DFT results

According to PBE, Ba2InTaO6 (Fm-3m) has a theoretical energy band gap of 4.06 eV. According to GW (G₀W₀@PBE), Na3As-type Li3P ((0001) in-plane biaxial strain of +2%) has a theoretical energy band gap of 1.55 eV. According to HSE06, beta-BeO has a theoretical energy band gap of 9.11 eV. Measurements on BeO (P63mc) find a band gap of 10.6 eV. According to LDA, IrPtAg2 (P4/mmm) has a theoretical energy band gap of 0.00 eV. According to r2SCAN+rVV10, KTaCl6 (Pmmn) has a theoretical energy band gap of 2.92 eV. According to PBE, CaYNi4 (F-43m) has a theoretical energy band gap of 0.00 eV. At the PBE0 level, cubic perovskite BaZrO3 (ε_biax = +2% in the (110) plane, all other strains zero) shows a theoretical energy band gap of 5.26 eV. Experimentally, unstrained BaZrO3 (perovskite, Pm-3m) has a band gap of 5.0 eV (powder, optical spectroscopy). According to r2SCAN+rVV10, AcPt3S4 (Pm-3n) has a theoretical energy band gap of 0.00 eV. According to HSE06, RbCuCl4 (C2/c) has a theoretical energy band gap of 1.85 eV. According to PBE, AgO2 (P42/mnm) has a theoretical energy band gap of 0.00 eV. According to HSE06, CsLaCdTe3 (Cmcm) has a theoretical energy band gap of 2.41 eV. At the HSE06 level, NaY3SiS7 (P63) shows a theoretical energy band gap of 3.12 eV.